First-principles data

With r²SCAN, we obtain for orthorhombic Zr2Y (No. 63) a 11 component of the elastic stiffness tensor in Voigt notation of 124 GPa, a 12 component of the elastic stiffness tensor in Voigt notation of 48.8 GPa, a 13 component of the elastic stiffness tensor in Voigt notation of 40.2 GPa, a 22 component of the elastic stiffness tensor in Voigt notation of 94.3 GPa, a 23 component of the elastic stiffness tensor in Voigt notation of 47.7 GPa and a 33 component of the elastic stiffness tensor in Voigt notation of 135 GPa. Calculations on monoclinic Ti4Ba2O9F2 (No. 12) with r²SCAN yield a 46 component of the elastic stiffness tensor in Voigt notation of 9.5 GPa. Calculations on NbSeBr3 (P2/c) with r2SCAN+rVV10 yield a 46 component of the elastic stiffness tensor in Voigt notation of -1.1 GPa. With r²SCAN, we obtain for Ti3W (Cmcm) a 44 component of the elastic stiffness tensor in Voigt notation of 0.8 GPa, a 55 component of the elastic stiffness tensor in Voigt notation of 44.5 GPa and a 66 component of the elastic stiffness tensor in Voigt notation of 41.2 GPa. Calculations on clinokurchatovite MgCaB2O5 with r²SCAN yield a 11 component of the elastic stiffness tensor in Voigt notation of 259 GPa, a 12 component of the elastic stiffness tensor in Voigt notation of 61.1 GPa, a 13 component of the elastic stiffness tensor in Voigt notation of 101 GPa, a 22 component of the elastic stiffness tensor in Voigt notation of 176 GPa, a 23 component of the elastic stiffness tensor in Voigt notation of 47.1 GPa and a 33 component of the elastic stiffness tensor in Voigt notation of 190 GPa. With r²SCAN, we obtain for rhombohedral Zr3Rb2OF12 (No. 166) a 11 component of the elastic stiffness tensor in Voigt notation of 164 GPa, a 12 component of the elastic stiffness tensor in Voigt notation of 60.8 GPa, a 13 component of the elastic stiffness tensor in Voigt notation of 25.6 GPa, a 33 component of the elastic stiffness tensor in Voigt notation of 75.1 GPa, a 44 component of the elastic stiffness tensor in Voigt notation of 22.9 GPa and a 14 component of the elastic stiffness tensor in Voigt notation of -1.5 GPa. With r²SCAN, we obtain for orthorhombic CuPtMg4La2 (No. 38) a 44 component of the elastic stiffness tensor in Voigt notation of 27.6 GPa, a 55 component of the elastic stiffness tensor in Voigt notation of 31.4 GPa and a 66 component of the elastic stiffness tensor in Voigt notation of 50.3 GPa. Calculations on orthorhombic Zn5Pd6Hf (No. 65) with r²SCAN yield a 11 component of the elastic stiffness tensor in Voigt notation of 207 GPa, a 12 component of the elastic stiffness tensor in Voigt notation of 136 GPa, a 13 component of the elastic stiffness tensor in Voigt notation of 139 GPa, a 22 component of the elastic stiffness tensor in Voigt notation of 210 GPa, a 23 component of the elastic stiffness tensor in Voigt notation of 141 GPa and a 33 component of the elastic stiffness tensor in Voigt notation of 196 GPa. With r²SCAN, we obtain for trigonal FeMnGe (No. 164) a 11 component of the elastic stiffness tensor in Voigt notation of 227 GPa, a 12 component of the elastic stiffness tensor in Voigt notation of 105 GPa, a 13 component of the elastic stiffness tensor in Voigt notation of 42.9 GPa, a 33 component of the elastic stiffness tensor in Voigt notation of 110 GPa, a 44 component of the elastic stiffness tensor in Voigt notation of 54.1 GPa and a 14 component of the elastic stiffness tensor in Voigt notation of -14.1 GPa. Calculations on tysonite LaF3 (No. 165) with r²SCAN yield a 11 component of the elastic stiffness tensor in Voigt notation of 180 GPa, a 12 component of the elastic stiffness tensor in Voigt notation of 89.5 GPa, a 13 component of the elastic stiffness tensor in Voigt notation of 63.2 GPa, a 33 component of the elastic stiffness tensor in Voigt notation of 224 GPa, a 44 component of the elastic stiffness tensor in Voigt notation of 32.3 GPa and a 14 component of the elastic stiffness tensor in Voigt notation of -1.9 GPa. As measured, it has a C11 of 180 GPa (Brillouin scattering), a C12 of 88 GPa (Brillouin scattering), a C13 of 59 GPa (single crystal, 298 K), a C33 of 222 GPa (single crystal, 298 K) and a C44 of 34 GPa (Brillouin scattering). With r2SCAN+rVV10, we obtain for Y4GeBiSe2 (P2/m) a 44 component of the elastic stiffness tensor in Voigt notation of 58.8 GPa, a 55 component of the elastic stiffness tensor in Voigt notation of 56.6 GPa, a 66 component of the elastic stiffness tensor in Voigt notation of 48.6 GPa, a 15 component of the elastic stiffness tensor in Voigt notation of -17.9 GPa, a 25 component of the elastic stiffness tensor in Voigt notation of 16.4 GPa and a 35 component of the elastic stiffness tensor in Voigt notation of 2.5 GPa. Calculations on Y2NiIrAl (Imm2) with r²SCAN yield a 44 component of the elastic stiffness tensor in Voigt notation of 21.9 GPa, a 55 component of the elastic stiffness tensor in Voigt notation of 56.5 GPa and a 66 component of the elastic stiffness tensor in Voigt notation of 37.8 GPa. With r2SCAN+rVV10, we obtain for orthorhombic ScCuSb2S5 (No. 36) a 44 component of the elastic stiffness tensor in Voigt notation of 29.1 GPa, a 55 component of the elastic stiffness tensor in Voigt notation of 30.1 GPa and a 66 component of the elastic stiffness tensor in Voigt notation of 20.1 GPa. Calculations on orthorhombic AlTlSiO4 (No. 62) with r²SCAN yield a 44 component of the elastic stiffness tensor in Voigt notation of 37.3 GPa, a 55 component of the elastic stiffness tensor in Voigt notation of 32.7 GPa and a 66 component of the elastic stiffness tensor in Voigt notation of 17.4 GPa. Calculations on tetragonal GaZnAg2S4 (No. 82) with r²SCAN yield a 11 component of the elastic stiffness tensor in Voigt notation of 87.1 GPa, a 12 component of the elastic stiffness tensor in Voigt notation of 66.9 GPa, a 13 component of the elastic stiffness tensor in Voigt notation of 60.5 GPa, a 33 component of the elastic stiffness tensor in Voigt notation of 75.4 GPa, a 44 component of the elastic stiffness tensor in Voigt notation of 24.0 GPa and a 66 component of the elastic stiffness tensor in Voigt notation of 32.6 GPa. With r2SCAN+rVV10, we obtain for C22H24CuN4O4 (P-1) a 44 component of the elastic stiffness tensor in Voigt notation of 6.9 GPa, a 55 component of the elastic stiffness tensor in Voigt notation of 12.4 GPa, a 66 component of the elastic stiffness tensor in Voigt notation of 11.3 GPa, a 14 component of the elastic stiffness tensor in Voigt notation of 4.2 GPa, a 15 component of the elastic stiffness tensor in Voigt notation of 4.2 GPa and a 16 component of the elastic stiffness tensor in Voigt notation of -7.2 GPa.